First-principles data

With PBEsol, we obtain for ClCsF$_6$ [R$\bar{3}$m] (under uniaxial strain of -2% in the [11$\bar{2}$0] direction) (remark: doubtful: two programs disagree under PBEsol) a mean atomic volume of 18.2 A^3/atom.

With r2SCAN+rVV10, we obtain for K$_4$P$_2$S$_9$V [Pna2$_1$] a mean atomic volume of 25.7 A^3/atom. Measurements on it find a volume of 26.17 Å³/atom (180 K, diffraction).

Calculations on In$_3$IrSc$_4$ [Im$\bar{3}$m] with r2SCAN yield a mean atomic volume of 20.5 A^3/atom.

With PBEsol, we obtain for CoMo$_2$Ni [I4/mmm] a mean atomic volume of 12.6 A^3/atom.

With r2SCAN, we obtain for Gd$_8$O$_{48}$Sc$_8$TeW$_7$ [P1] a mean atomic volume of 12.4 A^3/atom.

With HSE06, we obtain for Al$_3$Co$_2$Cu [P4/mmm] (-0.75% equibiaxial strain in (100)) a mean atomic volume of 11.7 A^3/atom.

Calculations on Ac(HF)(BF4)2F [P21/m] with r2SCAN yield a mean atomic volume of 13.5 A^3/atom.

Calculations on C$_2$GeSi [P$\bar{6}$m2] (pressurized to 1.5 GPa) with rev-vdW-DF2 yield a mean atomic volume of 14.3 A^3/atom.

With r2SCANh, we obtain for Bi$_{12}$O$_{20}$Zr sillenite a mean atomic volume of 16.3 A^3/atom.

Calculations on F$_5$GeLi [C2/c] with r2SCAN yield a mean atomic volume of 12.2 A^3/atom.

With PET-MAD-S 1.6 (machine-learned potential), we obtain for Cu3AsSe4 [Amm2] a mean atomic volume of 21.7 A^3/atom.

With LDA, we obtain for CaH$_6$IrLi [F$\bar{4}$3m] a mean atomic volume of 8.9 A^3/atom.

Calculations on MnRh [Pm$\bar{3}$m] with HSE06 yield a mean atomic volume of 14.7 A^3/atom. Experimentally, MnRh (Pm-3m) has a volume of 14.10 Å³/atom (diffraction).

With r2SCAN+D3(BJ), we obtain for Al$_2$AsB$_3$P$_4$ [R3m] a mean atomic volume of 15.3 A^3/atom.

Calculations on Au$_4$Ga$_3$Hf$_4$In [P$\bar{4}$3m] (pressurized to 1 GPa) with r2SCAN yield a mean atomic volume of 20.5 A^3/atom.

Calculations on L12 NbRh$_3$ with vdW-DF2 yield a mean atomic volume of 15.9 A^3/atom. Measurements on NbRh3 (Pm-3m) find a volume of 14.34 Å³/atom (diffraction).

With r2SCAN, we obtain for pyrite-type cadmium peroxide a mean atomic volume of 12.5 A^3/atom.

Calculations on C$_{10}$H$_8$AuCl$_2$N$_3$O$_3$ [C2/c] with r2SCAN+rVV10 yield a mean atomic volume of 10.9 A^3/atom.

With MS2, we obtain for LiRhSbY [F$\bar{4}$3m] a mean atomic volume of 17.9 A^3/atom.

Calculations on MoRu3 [P63/mmc] with MACE-MPA-0 (machine-learned potential) yield a mean atomic volume of 14.5 A^3/atom.

Calculations on Cl$_4$KMn [C2/c] with r2SCAN+U+rVV10 yield a mean atomic volume of 28.5 A^3/atom.

With HSE06, we obtain for CrMn$_3$Mo$_2$ [R$\bar{3}$m] a mean atomic volume of 12.1 A^3/atom.

With r2SCAN+rVV10, we obtain for Zr2N2S [P-3m1] a mean atomic volume of 14.5 A^3/atom. As measured, Zr2N2S (P-3m1) has a volume of 14.43 Å³/atom (diffraction).

With LDA, we obtain for Mg$_3$N$_2$Sb$_2$Sr$_3$ [Fmmm] a mean atomic volume of 21.0 A^3/atom.